First-principles data

When stannite Cu2ZnGeS4 (I-42m) (applied [001]–[100] shear of +4.5%) is calculated with SOGGA, the onset of strong absorption (10 per μm) is 1.561 eV, the reflectance at 589 nm is 27.17 %, the refractive index at 589 nm is 3.002, the extinction coefficient at 589 nm is 0.687, the refractive index at 193 nm is 2.432 and the extinction coefficient at 193 nm is 1.977. Experiment gives unstrained Cu2ZnGeS4 (phase not stated) a refractive index of 2.65 (at 886 nm, at photon energy 1.4 eV).
When Ge2As2Te5 (P-3m1) (under biaxial strain of -0.8% in the (10-10) plane) is calculated with r²SCAN+rVV10, the lowest optical phonon at the zone centre (negative if imaginary) is -78.64 cm⁻¹.
We ran G₀W₀@PBE on tetragonal PbWO4 (at the r2SCAN geometry) and found that its computed band gap is 4.88 eV. As measured, it has an optical gap of 4.3 eV (exciton peak from polarized reflectivity).
When VMoSe4 (P-6m2) is calculated with r²SCAN + spin-orbit coupling, the orbital moments (spins along c, V) is -0.008 μB and the orbital moments (spins along a, V) is 0.004 μB.
When TlCu(CO3)(OH) (P6_3/m) is calculated with r²SCAN+rVV10, the nearest neighbours (H–O) is 0.96 Å, the nearest neighbours (C–O) is 1.27 Å, the nearest neighbours (Cu–O) is 1.92 Å and the nearest neighbours (Tl–O) is 2.56 Å.
We ran r2SCAN on FeTa2Se4 (C2/m) and found that its states at the Fermi level per eV per atom of its element (Fe 3d) is 0.25, its states at the Fermi level per eV per atom of its element (Ta 5d) is 0.61 and its states at the Fermi level per eV per atom of its element (Se 4p) is 0.083.
When Zn3WS4 (P-43m) is calculated with r2SCAN, the formation energy is -0.40 eV/atom.
When Pd substituting for V in scheelite-type ScVO4 (I41/a) (1 in 4) is calculated with r2SCAN, the substitution energy is 9.80 eV.